{"formula": "ZnInGeAs3", "sg": "Cm", "case": "at 300 K", "xc": "r²SCAN+rVV10", "κ_lat (a axis) [W/(m·K)]": 13, "κL along b [W/(m·K)]": 16, "c-axis phonon thermal conductivity kph [W/(m·K)]": 13}
{"formula": "B31 nickel monosilicide", "case": "+1% uniaxial strain along [100]", "observed": "NiSi (Pnma): highest zone-centre phonon 398 cm⁻¹ (film, Raman scattering at room temperature)", "xc": "HSE", "remark": "without LO-TO splitting", "top zone-centre optical mode [cm⁻¹]": 425}
{"formula": "Ca2IrSi3", "sg": "Fmmm", "xc": "r²SCAN", "lightness (L*)": 72, "a* value": 2, "yellowness (b*)": 8, "metric chroma C*ab": 8}
{"formula": "ordered WAl0.5Ga0.5S4", "sg": "Cm, #8", "case": "+4.5% shear strain between [010] and [100]", "xc": "r²SCAN", "softest optical mode frequency at q = 0 (negative if unstable) [cm⁻¹]": 81.48}